compound & symmetry & system & method & remark & result & measured \\
\hline
Eu$_{3}$BN$_{3}$ & P4/mmm, tetragonal & - & r2SCAN & - & hull distance 0.0 meV atom⁻¹; atomization energy per atom 5.12 eV per atom; DOS(E$_{F}$) 0.33 per eV per atom; bare Sommerfeld coefficient 5.53 mJ/(mol K²); crystal density 7.58 g/cm³ & - \\
Sr2HfNbO6 & C2/m & - & r2SCAN & - & hull distance 43 meV atom⁻¹; atomization energy per atom 6.67 eV per atom; DOS(E$_{F}$) 0.27 per eV per atom; bare Sommerfeld coefficient 6.4 mJ/(mol K²); crystal density 6.72 g/cm³; E$_{form}$ (SOC) -3.330 eV per atom & - \\
1T-NiTe2 & P-3m1 & - & PBEsol+DMFT & - & electronic specific heat coefficient 4.398 mJ/(mol K²) & Sommerfeld coefficient 5.7 mJ/(mol K²) (at low temperatures, from the heat capacity, on a single crystal) \\
Ti$_{2}$ZnGa$_{3}$ & R-3m, rhombohedral & constrained to the Zr$_{2}$ZnGa$_{3}$ lattice & PBEsol+DMFT & - & electronic specific heat coefficient 12.678 mJ/(mol K²) & - \\
Sr$_{3}$Ga$_{4}$Ge$_{2}$ & C2/m, monoclinic & - & r2SCAN & - & hull distance 1 meV atom⁻¹; atomization energy per atom 3.36 eV per atom; DOS(E$_{F}$) 0.28 per eV per atom; bare Sommerfeld coefficient 5.94 mJ/(mol K²); crystal density 5.06 g/cm³ & - \\
VMnIr$_{2}$ & Pmm2, orthorhombic & - & r2SCAN & - & hull distance 70 meV atom⁻¹; atomization energy per atom 6.01 eV per atom; DOS(E$_{F}$) 0.66 per eV per atom; bare Sommerfeld coefficient 6.20 mJ/(mol K²); crystal density 14.99 g/cm³; E$_{form}$ (SOC) -0.471 eV per atom & - \\
BaCa$_{2}$Pd$_{2}$ & C2/m, monoclinic & - & r2SCAN & - & hull distance 77 meV atom⁻¹; atomization energy per atom 3.39 eV per atom; DOS(E$_{F}$) 0.49 per eV per atom; bare Sommerfeld coefficient 5.70 mJ/(mol K²); crystal density 4.61 g/cm³ & - \\
Hf$_{3}$MnNi$_{12}$ & P4/mmm, tetragonal & - & r2SCAN & - & hull distance 33 meV atom⁻¹; atomization energy per atom 5.28 eV per atom; DOS(E$_{F}$) 0.28 per eV per atom; bare Sommerfeld coefficient 10.6 mJ/(mol K²); crystal density 10.96 g/cm³; E$_{form}$ (SOC) -0.399 eV per atom & - \\
Ba$_{2}$Al$_{4}$Ge$_{3}$Si & P-4m2, tetragonal & - & r2SCAN & - & hull distance 129 meV atom⁻¹; atomization energy per atom 3.81 eV per atom; DOS(E$_{F}$) 0.35 per eV per atom; bare Sommerfeld coefficient 8.3 mJ/(mol K²); crystal density 4.57 g/cm³ & - \\
Ta2V3Si & P63/mmc & - & r2SCAN, harmonic & - & ω$_{upper}$/ω$_{lower}$ of the lowest phonon gap (r2SCAN, 1 if none) 1.1; ZPVE (r²SCAN) 38.7 meV atom⁻¹; phonon entropy at 298 K calculated with r2SCAN 172.8 J/(mol K) & - \\
GaAl$_{5}$P$_{6}$ & Pmm2, orthorhombic & - & r2SCAN & - & lowest zone-center optical phonon frequency (negative if imaginary) 92.76 cm⁻¹; mean coefficient of linear thermal expansion at T = 300 K 3.381 ×10⁻⁶ K⁻¹; average Grüneisen parameter at 300 K 0.549; C$_{p}$(300 K) 248.0 J/(mol K); standard entropy at 298.15 K 256.6 J/(mol K) & - \\
MgYPdAu & F-43m & - & PBEsol & - & lowest zone-center optical phonon frequency (negative if imaginary) 67.05 cm⁻¹; mean coefficient of linear thermal expansion at T = 300 K 16.00 ×10⁻⁶ K⁻¹; average Grüneisen parameter at 300 K 2.215; C$_{p}$(300 K) 100.76 J/(mol K); standard entropy at 298.15 K 174.16 J/(mol K) & - \\
ScFe & Pm-3m, cubic & - & PBEsol+DMFT & - & electronic specific heat coefficient 11.388 mJ/(mol K²) & - \\
amorphous Hf78Mg22 oxide & - & - & r2SCAN+rVV10 & a learned potential made the glass & S$_{vib}$(300 K) 2.37 k_B per atom; phonon zero-point energy 68.1 meV atom⁻¹ & - \\
KCuSnTe3 & P21/m & - & r2SCAN+rVV10 & - & hull distance 36 meV atom⁻¹; atomization energy per atom 3.14 eV per atom; DOS(E$_{F}$) 0.10 per eV per atom; bare Sommerfeld coefficient 1.44 mJ/(mol K²); crystal density 5.28 g/cm³; E$_{form}$ (SOC) -0.463 eV per atom & - \\
Hf$_{3}$TaC$_{4}$ & Pmmm, orthorhombic & - & PBEsol & - & lowest zone-center optical phonon frequency (negative if imaginary) 117.7 cm⁻¹; mean coefficient of linear thermal expansion at T = 300 K 5.303 ×10⁻⁶ K⁻¹; average Grüneisen parameter at 300 K 1.690; C$_{p}$(300 K) 150.96 J/(mol K); standard entropy at 298.15 K 157.76 J/(mol K) & - \\
Pd$_{2}$AgAu$_{3}$ & P4/mmm, tetragonal & - & r2SCAN & - & hull distance 22 meV atom⁻¹; atomization energy per atom 3.66 eV per atom; DOS(E$_{F}$) 0.40 per eV per atom; bare Sommerfeld coefficient 5.58 mJ/(mol K²); crystal density 15.26 g/cm³; E$_{form}$ (SOC) -0.112 eV per atom & - \\
Sc2FeSi2 & C2/m & - & PBEsol+DMFT & - & electronic specific heat coefficient 10.050 mJ/(mol K²) & - \\
TaW$_{2}$N$_{3}$ & R32, rhombohedral & - & r2SCAN & - & mean coefficient of linear thermal expansion at T = 300 K 6.424 ×10⁻⁶ K⁻¹; average Grüneisen parameter at 300 K 2.292; C$_{p}$(300 K) 123.18 J/(mol K); standard entropy at 298.15 K 129.36 J/(mol K) & - \\
ScCoPtGa & F-43m, cubic & (1 1 0) facet, 8.7 Å thick film & PBEsol+DMFT & - & electronic specific heat coefficient 10.004 mJ/(mol K²) & - \\
SbAsTe$_{3}$ & C2/m, monoclinic & - & r2SCAN+rVV10 & - & C$_{v}$(50 K) 69.0 J/(mol K); C$_{v}$(100 K) 104.0 J/(mol K); C$_{v}$(200 K) 119.0 J/(mol K); C$_{v}$(298 K) 122.0 J/(mol K); C$_{v}$(600 K) 124.0 J/(mol K); C$_{v}$(1000 K) 124.5 J/(mol K) & - \\
Ca$_{3}$Ag$_{4}$Al$_{2}$ & C2/m, monoclinic & - & r2SCAN & - & hull distance 37 meV atom⁻¹; atomization energy per atom 3.06 eV per atom; DOS(E$_{F}$) 0.51 per eV per atom; bare Sommerfeld coefficient 10.89 mJ/(mol K²); crystal density 4.86 g/cm³ & - \\
CoAlO3 & R3c & - & first-order quasi-harmonic phonons in HSE06 (with r2SCAN's k-mesh correction) & - & coefficient of linear thermal expansion α$_{L}$ at 300 K, averaged over directions (HSE06 hybrid functional) 4.8 ×10⁻⁶ K⁻¹; linear expansion coefficient α averaged over 300–1000 K with the HSE06 hybrid functional 6.8 ×10⁻⁶ K⁻¹; HSE06-calculated mean Grüneisen constant at 300 K 1.21; rate of pressure rise with temperature at constant volume (HSE06, 300 K) 3.77 MPa/K; Reuss bound on the bulk modulus at 300 K calculated with the HSE06 hybrid functional 259.1 GPa; isobaric molar heat capacity at 300 K using the HSE06 hybrid functional 80.0 J/(mol K) & - \\
Y3Mg2Zr2 & Cmmm & - & r2SCAN & - & hull distance 93 meV atom⁻¹; atomization energy per atom 3.85 eV per atom; DOS(E$_{F}$) 0.72 per eV per atom; bare Sommerfeld coefficient 11.90 mJ/(mol K²); crystal density 4.29 g/cm³ & - \\
FeGa$_{2}$Si & P6$_{3}$/mmc, hexagonal & -2.4% (0001) biaxial strain & PBEsol+DMFT & - & electronic specific heat coefficient 4.320 mJ/(mol K²) & - \\
La$_{12}$Cu$_{5}$In & Immm, orthorhombic & - & r2SCAN & - & hull distance 29 meV atom⁻¹; atomization energy per atom 3.99 eV per atom; DOS(E$_{F}$) 1.04 per eV per atom; bare Sommerfeld coefficient 44.3 mJ/(mol K²); crystal density 6.45 g/cm³ & - \\
Y$_{2}$ScMgO & P4/mmm, tetragonal & - & r2SCAN & - & hull distance 35 meV atom⁻¹; atomization energy per atom 4.66 eV per atom; DOS(E$_{F}$) 0.76 per eV per atom; bare Sommerfeld coefficient 8.95 mJ/(mol K²); crystal density 4.15 g/cm³ & - \\
Sc$_{2}$SnGe & C2/m, monoclinic & - & PET-MAD, harmonic, at constant volume, on a structure that the potential relaxed and DFT didn't & - & lattice specific heat C$_{v}$ at 298 K (harmonic phonons, ML potential) 94.0 J/(mol K) & - \\
Fe$_{10}$GaB$_{3}$ & Fm-3m, cubic & - & r2SCAN & - & hull distance 103 meV atom⁻¹; atomization energy per atom 4.95 eV per atom; DOS(E$_{F}$) 0.41 per eV per atom; bare Sommerfeld coefficient 13.7 mJ/(mol K²); crystal density 7.29 g/cm³ & - \\
MgCuNiAl & F-43m, cubic & - & PBEsol+DMFT & - & electronic specific heat coefficient 3.596 mJ/(mol K²) & - \\
Y$_{2}$Co$_{5}$P$_{2}$ & P4/mmm, tetragonal & +3% (001) biaxial strain & PBEsol+DMFT & - & electronic specific heat coefficient 28.170 mJ/(mol K²) & - \\
Nb$_{2}$VFe & P4/mmm, tetragonal & - & r2SCAN & - & hull distance 104 meV atom⁻¹; atomization energy per atom 5.51 eV per atom; DOS(E$_{F}$) 0.88 per eV per atom; bare Sommerfeld coefficient 8.32 mJ/(mol K²); crystal density 8.12 g/cm³ & - \\